Computed values

InAlN2 (R3m) / DFT-PBEsol / electron effective mass: 0.13 electron masses
LiP5Si2 (P21/m, no. 11) / r2SCAN+rVV10 / density: 2.26 g/cm³ / energy above competing phases: 48 meV/atom / cohesive energy: 3.88 eV/atom
Al3LaPd2 (Cmcm, no. 63) / DFT-r2SCAN / density: 6.30 g/cm³ / energy above competing phases: 36 meV/atom / cohesive energy: 4.66 eV/atom / states at Fermi level: 0.44 per eV per atom
tetragonal barium dioxide (I4/mmm, no. 139), -1.2% biaxial strain in the (001) plane / PBE0@PBE / calculated band gap: 4.72 eV
CCl2Nb2Pb (P-3m1, no. 164) / r2SCAN+rVV10 / volume: 19.6 Å³ per atom
cubic elpasolite cesium lanthanum lithium bromide / DFT-HSE06 / calculated band gap: 5.39 eV
AlInP2 (P-4m2) / GW (G₀W₀@PBE) / calculated band gap: 2.08 eV; vs measured: Al0.5In0.5P (alloy, F-43m): smallest direct gap = 2.69 eV (film, 5 K)
HfTaC2 (P4/mmm) / DFT-r2SCAN / formation energy: -0.95 eV per atom
B2PSb (R3m), +1% biaxial strain in the (0001) plane / DFT-PBEsol / bulk modulus: 120 GPa
AlGa2In2P5 (Cm, no. 8), -1% biaxial strain in the (010) plane / DFT-PBEsol / volume: 21.8 Å³ per atom
Pt(BF4)F (P4/n) / DFT-r2SCAN / formation energy: -2.08 eV per atom
ClGe2HS4 (P1, no. 1) / r2SCAN+D4 / exfoliation energy: 12.5 meV/Å²
Ga3Pd5 (Cmmm, no. 65) / DFT-r2SCAN / mean absorption of a small sphere in water from 700 to 1350 nm: 4.9 μm² per μm³ / mean absorption of a small sphere in water from 400 to 700 nm: 17.5 μm² per μm³
N3Nb2 (R-3c, no. 167) / DFT-r2SCAN / density: 6.54 g/cm³ / cohesive energy: 6.49 eV/atom / states at Fermi level: 0.442 per eV per atom
LuS8TlZr3 (P-3m1, no. 164) / r2SCAN+rVV10 / volume: 28.0 Å³ per atom
RuSiW (F-43m, no. 216) / DFT (LDA) / lowest optical phonon at the zone centre (negative if imaginary): 218.0 cm⁻¹
Zn3MnS4 (P3m1) / DFT-r2SCAN / density: 3.93 g/cm³ / energy above competing phases: 10 meV/atom / cohesive energy: 3.44 eV/atom
FO3V2 (Amm2, no. 38) / r2SCAN+U / density: 4.47 g/cm³ / energy above competing phases: 5 meV/atom; vs measured: FO3V2 (rutile, P42/mnm): density = 4.57 g/cm³ (X-ray density, X-ray cell)
I3NbSe (P2/c, no. 13) / r2SCAN+rVV10 / density: 5.33 g/cm³ / energy above competing phases: 5 meV/atom / cohesive energy: 3.40 eV/atom
S2Sb (C2/m, no. 12) / DFT-r2SCAN / electronic permittivity: 11.97
Bi2PbTe2 (P-3m1, no. 164) / r2SCAN+rVV10 / formation energy: -0.28 eV per atom
NbO8Zr3 (I-42m, no. 121) / DFT-r2SCAN / volume: 11.2 Å³ per atom
GaBAs2 (P-4m2), -2.4% uniaxial strain along [110] / SCAN / energy relative to the unstrained cell: 4.184 meV/atom / uniaxial stress, positive in tension: -3.094 GPa
SrMg2N2 (P-3m1), +1.6% biaxial strain in the (0001) plane, other dimensions held / DFT-r2SCAN / hole mass (harmonic mean over directions): 0.530 m_e / energy relative to the unstrained cell: 5.374 meV/atom / mean in-plane stress, positive in tension: 3.787 GPa